{"formula": "SrCu3S2O2", "sg": "Amm2", "xc": "r2SCAN meta-GGA", "mean separation ⟨d⟩ between sulfur and its 3 closest neighbors [Å]": 2.191}
{"formula": "Sr4BiSbO", "sg": "Cmcm", "xc": "r²SCAN+rVV10", "E_hull [meV atom⁻¹]": 1, "crystal binding energy relative to isolated atoms [eV per atom]": 4.07, "crystallographic density Dx [g cm⁻³]": 5.39, "formation energy per atom including spin-orbit coupling [eV per atom]": -1.781}
{"formula": "normal spinel Mg2SnO4", "sg": "Fd-3m", "xc": "r2SCAN meta-GGA", "ratio of bulk modulus to shear modulus": 2.16, "longitudinal speed of sound [km s⁻¹]": 7.23, "transverse acoustic velocity [km s⁻¹]": 3.87, "mean sound speed [km s⁻¹]": 4.32, "Debye temperature θD [K]": 574, "theoretical minimum κL [W m-1 K-1]": 1.7, "experimental value": "longitudinal speed of sound 6.83 km/s (spinel, polycrystal), transverse speed of sound 3.91 km/s (spinel, polycrystal)"}
{"formula": "C13H11CuNO4", "sg": "Cc", "xc": "r²SCAN+rVV10", "mean atomic volume [Å^3/atom]": 9}
{"formula": "Ag2CoI4", "sg": "P-42m", "case": "moments aligned ↑↑↓", "xc": "sX-LDA", "net magnetization [μ_B/atom]": 0.1}
{"formula": "Fm-3m TiN(100) on Cmcm BaZnOS(010)", "xc": "r²SCAN+rVV10", "remark": "this method failed a lab check: work of separation", "interfacial work of separation [J/m^2]": 0.55}
{"formula": "Fe2RuZnN", "sg": "P4/mmm", "xc": "r2SCAN meta-GGA", "partial DOS of Fe 3d states at EF per eV and Fe atom": 0.75, "partial DOS of Ru 4d states at EF per eV and Ru atom": 0.85, "partial DOS of Zn 3d states at EF per eV and Zn atom": 0.012, "partial DOS of N 2p states at EF per eV and N atom": 0.098}
{"formula": "hexagonal lutetium oxide", "xc": "SOGGA11", "mean atomic volume [Å^3/atom]": 13, "experimental value": "Lu2O3 (I213): volume 13.94 Å³/atom (diffraction)"}
{"formula": "wurtzite indium antimonide", "case": "temperature: 300", "xc": "r²SCAN+rVV10", "lattice contribution to the thermal conductivity at room temperature, maximized over direction (Boltzmann equation, r2SCAN functional) [W m-1 K-1]": 11.72, "r2SCAN-BTE orientationally averaged lattice thermal conductivity at room temperature in the isotopically pure limit [W m-1 K-1]": 11.60, "phonon mean free path at 50% cumulative lattice thermal conductivity at room temperature (BTE, r2SCAN) [nm]": 174.4, "κph,a (300 K, r2SCAN BTE) [W m-1 K-1]": 11.72, "lattice thermal cond. κ_latt ∥ b (T = 300 K, r2SCAN, Boltzmann eq.) [W m-1 K-1]": 11.72, "experimental value": "InSb (zincblende, F-43m): thermal conductivity 17 W/(m K) (298 K)"}
{"formula": "Ag2ZrS3", "sg": "Cc", "xc": "r²SCAN with spin–orbit coupling", "spin-orbit-induced spin splitting in the valence band [meV]": 0.00, "linear-in-k valence-band spin-splitting parameter [eV Å]": 0.06, "energy separation of the spin-split conduction bands [meV]": 0.00, "coefficient α of the linear-in-k spin splitting in the conduction band [eV Å]": 0.07}
{"formula": "AgBi8Cu7O8Se2S6", "sg": "C2", "xc": "r²SCAN+rVV10", "crystallographic density Dx [g cm⁻³]": 8.56, "energy above the lowest-energy combination of other phases [meV atom⁻¹]": 13, "crystal binding energy relative to isolated atoms [eV per atom]": 3.88}
{"formula": "SrPdRhO6", "sg": "P312", "xc": "r2SCAN meta-GGA", "ΔEf [eV per atom]": -1.2}